Computed values

| compound | space group | case | method | remark | result | observed |
|---|---|---|---|---|---|---|
| Mn2VS4 | P-1 | at 300 K | DFT (r2SCAN) | - | frequency below which heat is carried in 100 nm grains (50%) 78 cm-1; frequency below which heat is carried in 100 nm grains (90%) 169 cm-1 | - |
| potassium metathiosilicate (K₂SiS₃) | P1̄ | - | r2SCAN+rVV10 | - | volume 26.5 Å³/atom | - |
| Ba3Ag4As4 | Immm | - | r2SCAN+rVV10 | - | reflectance (450 nm) 45 %; reflectance (550 nm) 43 %; reflectance (633 nm) 38 %; reflectance (650 nm) 37 % | - |
| Ga₂SbP | I4̄2d | O-for-Sb substitution (O_Sb), growth conditions giving the lowest defect formation energy | r2SCAN with HSE06 band edges | further charges may be stable | formation energy with Fermi level at valence band top (charge +1) 2.07 eV; formation energy with Fermi level at valence band top (charge 0) 2.81 eV; formation energy with Fermi level at valence band top (charge -1) 3.32 eV | - |
| CrZnNaO₄ | I4̄ | - | r2SCAN+U | - | magnetic moment 0.14 μB/atom | - |
| BiSrLi | P4/nmm | - | HSE12 | - | bulk modulus 32 GPa | - |
| PaMnGe₂O₈ | I4̄m2 | - | r2SCAN+U | - | states at the Fermi level per eV per atom of its element (Mn 3d) 0.021; states at the Fermi level per eV per atom of its element (Pa 6d) 0.001; states at the Fermi level per eV per atom of its element (Pa 5f) 0.011; states at the Fermi level per eV per atom of its element (Ge 4s) 0.00; states at the Fermi level per eV per atom of its element (Ge 4p) 0.001; states at the Fermi level per eV per atom of its element (O 2p) 0.063 | - |
| Ti2VSi3 | Amm2 | -1.6% biaxial strain in the (100) plane | PET-OMat-S (machine-learned potential) | - | energy relative to the unstrained cell 3.396 meV/atom; mean in-plane stress, positive in tension -2.600 GPa | - |
| Mg₁₄CuCaO₁₆ | Pmmm | - | r2SCAN+U | - | volume 9.6 Å³/atom | - |
| phospham (PN₂H) | P2₁2₁2₁ | (001) surface plane, H-terminated, with N and P beneath | DFT (r2SCAN) | - | empty surface states below conduction bottom 0.83 eV; tensile surface stress averaged over directions -0.1 N/m | - |
| gadolinium cuprate (Gd₂CuO₄) | Cmce | - | DFT (r2SCAN) | - | mean Bader charge (Gd) 2.13 e; mean Bader charge (Cu) 1.03 e; mean Bader charge (O) -1.32 e | - |
| InZnSr | Pnma | - | DFT (r2SCAN) | - | wavelength (dip in reflectance) 440 nm; reflectance (dip in reflectance) 50 % | - |
| In₃Au₅ | Cmmm | - | DFT (r2SCAN) | - | states at Fermi level with spin-orbit coupling 0.35 per eV per atom | - |
| Al₂Mg₂Se₅ | P3̄m1 | H interstitial defect (Hᵢ) | DD-RSH-CAM | - | transition level above valence band (+1/-1) 1.37 eV; transition level below conduction band (+1/-1) 1.33 eV | - |
| AlCuRhSc | F4̄3m | - | DFT (r2SCAN) | - | mean Bader basin volume (Sc) 9.8 Å³; mean Bader basin volume (Rh) 24.1 Å³; mean Bader basin volume (Cu) 16.3 Å³; mean Bader basin volume (Al) 9.2 Å³ | - |
| Y₆CTe₃S₂ | C2/m | - | DFT (r2SCAN) | - | shear modulus 51.5 GPa; Young's modulus 127 GPa; Poisson ratio 0.23; density 5.67 g/cm³; hydrostatic bulk modulus 79.8 GPa; universal anisotropy index 0.54 | - |
| Zr3Fe8Cu | R3m | - | DFT (r2SCAN) | - | states at the Fermi level 0.70 per eV per atom | - |
| silver dimolybdate (Ag₂Mo₂O₇) | P1̄ | - | hybrid DFT (HSE06) | - | calculated band gap 3.44 eV | band gap 2.63 eV (diffuse reflectance) |
| Ba3Li2Zn | P4/mmm | - | PET-OMAD-S (machine-learned potential) | - | lowest optical phonon at the zone centre (negative if imaginary) 34.25 cm⁻¹ | - |
| AgK₂RbF₆ | P2₁/c | - | DFT (r2SCAN) | - | calculated band gap 1.38 eV | - |
| Ni₂ZnAsO₆ | P1 | - | r2SCAN+U | - | elastic constant (C24) -13.0 GPa; elastic constant (C25) -3.0 GPa; elastic constant (C26) 1.9 GPa; elastic constant (C34) -5.6 GPa; elastic constant (C35) -2.9 GPa; elastic constant (C36) -3.8 GPa | - |
| C40 tantalum disilicide | P6₄22 | - | DFT (r2SCAN) | - | thermal expansion at 300 K (a) 7.2 ppm/K; thermal expansion at 300 K (b) 7.2 ppm/K; thermal expansion at 300 K (c) 7.1 ppm/K | linear thermal expansion coefficient 8.9 10⁻⁶/K (hexagonal, in the basal plane, 293 to 1273 K), linear thermal expansion coefficient 8.8 10⁻⁶/K (along c, 293 to 1273 K) |
| Li2Mn(AsO4)(CO3) | P21/m | - | r2SCAN+U shifted to the HSE06 gap | - | refractive index at long wavelengths 1.73; electronic permittivity 3.01; refractive index at 589 nm 1.78; birefringence at long wavelengths 0.161; birefringence at 589 nm 0.192; Abbe number 18 | - |
| C₁₃H₁₅Fe₂O₆PS₂ | P1̄ | 57Fe nuclear gamma resonance (NGR) spectrum | r2SCAN+rVV10 | - | mean isomer shift against α-iron -0.17 mm/s | - |
| Ia-3 Sc2O3(100) on Aea2 Si2CN4(100) | - | - | r2SCAN+rVV10 | - | work of separation 1.59 J/m²; shortest distance across 1.60 Å; interface dipole -0.73 eV | - |
| InGeSiP | R3m | - | r2SCAN+rVV10 | - | volume 23.1 Å³/atom | - |
| NiMnSi₄ | P4/mmm | - | MACE-MPA-0 (machine-learned potential) | - | shear modulus (Hill average) 78.14 GPa; Young's modulus (Hill average) 201.8 GPa; elastic constant C11 222.0 GPa; elastic constant C12 115.7 GPa; elastic constant C13 119.6 GPa; elastic constant C33 314.0 GPa | - |
| Ga₄La₃Ge₄ | P2/m | - | DFT (r2SCAN) | - | states at the Fermi level 0.14 per eV per atom | - |
| IrInFeO₆ | P3̄1c | - | r2SCAN+U | - | field gradient Vzz (Fe) 1.01 ×10²¹ V/m²; field gradient's asymmetry (Fe) 0.23; field gradient Vzz (In) 5.94 ×10²¹ V/m²; field gradient's asymmetry (In) 0.43; quadrupole coupling size (In) 111 MHz; highest NQR line (In) 18.2 MHz | - |
| AlCuLa₂ | P2₁/m | - | DFT (r2SCAN) | - | electrons per atom (filled shells, Al 3p) 2.3; band centre from the Fermi level (filled shells, Al 3p) -1.71 eV | - |
| MnAs₂ | C2/m | - | DFT (r2SCAN) | - | formation energy -0.09 eV/atom | - |
| Ba2MnTe3 | Pnma | - | r2SCAN+rVV10 | - | volume 36.5 Å³/atom | volume 36.36 Å³/atom (diffraction) |